Table 7. Ionization energy of some elements
Element	IE (eV)
zinc	9.39
yttrium	6.22
mercury	10.44
francium	4.07